Q: What does r²SCANh give for TiRaO3 (Pma2)?
A: The calculated electronic band gap is 4.90 eV.

When InMnCu2 (Fm-3m) is measured, the density is 8.24 g/cm³ (Heusler).
Task: estimate the PBE result for InMnCu2 (Fm-3m).
Answer: mass density 8.26 g/cm³, decomposition energy ΔE_d (compound minus competing phases) 95 meV per atom, cohesion energy 3.23 eV atom⁻¹ and D(E_F) 0.36 per eV per atom

Q: What does r²SCAN+rVV10 give for Tl3Au3As2 (R-3m)?
A: The magnetic moment per atom is 0.00 μB/atom.

Task: estimate the r2SCAN result for Cd3AgK2As3 (P4/nmm).
Answer: mass density 5.36 g/cm³, decomposition energy ΔE_d (compound minus competing phases) 40 meV per atom, cohesion energy 2.20 eV atom⁻¹ and D(E_F) 0.005 per eV per atom

In experiments on unstrained CsAu (Pm-3m), the optical gap is 2.6 eV (optical absorption).
Task: estimate the HSE06 result for cesium auride (CsAu) (Pm-3m) (+0.5% biaxial strain in the (001) plane).
Answer: calculated electronic band gap 1.02 eV

Q: What does full matrix elements in PBEsol, on HSE06's bands give for cubic perovskite strontium lithium hydride (carriers: holes)?
A: The hole mobility calculated with full matrix elements is 450 cm2/V·s.

Q: What does r²SCAN+rVV10 give for dibarium nitride (Ba2N) (R-3m)?
A: The mass density is 4.61 g/cm³, the cohesion energy is 3.72 eV atom⁻¹ and the D(E_F) is 0.62 per eV per atom.

Task: estimate the r2SCAN result for CoWSi (P4122) (no spin).
Answer: mass density 12.48 g/cm³, cohesion energy 6.11 eV atom⁻¹ and D(E_F) 0.74 per eV per atom

Task: estimate the r²SCAN+U+rVV10 result for CoIBr (I4122).
Answer: mass density 4.29 g/cm³

As measured, unstrained Ta (Im-3m) has a volume of 18.01 Å³/atom (diffraction).
Q: What does r2SCAN give for Ta (Im-3m) (-1% biaxial strain in the (001) plane)?
A: The atomic volume is 17.9 Å³/atom.

Q: What does r²SCAN+U give for Mg3Cr2Si3O12 (Ia-3d)?
A: The E_form is -2.92 eV atom⁻¹.

Q: What does PBEsol give for CaCN2 (R-3m) (remark: doubtful)?
A: The α_V/3 (300 K) is 8.984 10⁻⁶/K, the linear thermal expansion coefficient parallel to the c axis at 300 K is -0.059 10⁻⁶/K and the Grüneisen coefficient at a temperature of 300 K is 0.941.

Task: estimate the r²SCAN+rVV10 result for K3Sn2O4F3 (I4/mmm).
Answer: E_form -2.35 eV atom⁻¹

Task: estimate the r2SCAN result for PaUAs4 (Pmma).
Answer: E_form -0.98 eV atom⁻¹

Q: What does r2SCAN give for Al2BiS4 (P4/nnc)?
A: The mass density is 3.75 g/cm³, the decomposition energy ΔE_d (compound minus competing phases) is -44 meV per atom and the cohesion energy is 4.07 eV atom⁻¹.

Q: What does r²SCAN+rVV10 give for Bi2Pd2Sr (P4/nmm)?
A: The E_form is -0.63 eV atom⁻¹.

Q: What does r²SCAN+U give for ReNi3Ba3O12 (Cm)?
A: The mass density is 6.39 g/cm³ and the decomposition energy ΔE_d (compound minus competing phases) is 129 meV per atom.

Task: estimate the r2SCAN result for B2 CdCa.
Answer: DOS within ~0.2 eV of E_F 0.599 states/eV per atom, average Fermi velocity 7.876 10⁵ m/s, modulus of rigidity (Hill average) 21.14 GPa, Young's modulus (Voigt–Reuss–Hill average) 52.71 GPa, C11 49.67 GPa and C12 27.26 GPa

In the lab, LiBr (rocksalt, Fm-3m) at ambient pressure shows a bulk modulus of 23.8 GPa (293 K).
Q: What does PBE give for rock-salt lithium bromide (Fm-3m) (at 15 GPa)?
A: The B_0 is 82 GPa.

Task: estimate the PBEsol result for wolframite-type scandium tantalate (P2/c).
Answer: average fractional linewidth Γ/ω at T = 300 K from the phonon BTE with PBEsol force constants 1.8 %, κ_L along the lowest-κ_L direction (PBEsol, 300 K) 5.98 W/m·K, PBEsol lattice thermal conductivity anisotropy κ_max/κ_min at 300 K 1.8, maximum directional κ_lat at T = 300 K from the phonon BTE with PBEsol force constants 10.52 W/m·K, phonon mean free path at 50% cumulative lattice thermal conductivity at 300 K (BTE, PBEsol) 36.0 nm and average κ_L at 300 K without isotope scattering (PBEsol, phonon BTE) 8.38 W/m·K

Q: What does r2SCAN give for BeNiCoSi (P4/nmm)?
A: The B_0 is 222 GPa.

Q: What does PET-MAD-S 1.6 (machine-learned potential) give for lithium zinc nitride (LiZnN) (F-43m) (at 10 GPa)?
A: The minimum optical phonon frequency ω_min at the Γ point (imaginary modes negative) is 388.0 1/cm, the κ_l,avg (300 K) is 25.07 W/m·K and the lattice thermal conductivity (κ_xx + κ_yy + κ_zz)/3 at 300 K with one isotope per element is 32.55 W/m·K.

Task: estimate the RPBE result for the (11-20) face of rubidium hexafluoroarsenate (RbAsF6) (R-3) (11.7 Å film).
Answer: VBM depth below vacuum 9.22 eV

Q: What does PBE give for LuS2 (P21/c)?
A: The mass density is 6.87 g/cm³, the decomposition energy ΔE_d (compound minus competing phases) is 81 meV per atom and the cohesion energy is 5.04 eV atom⁻¹.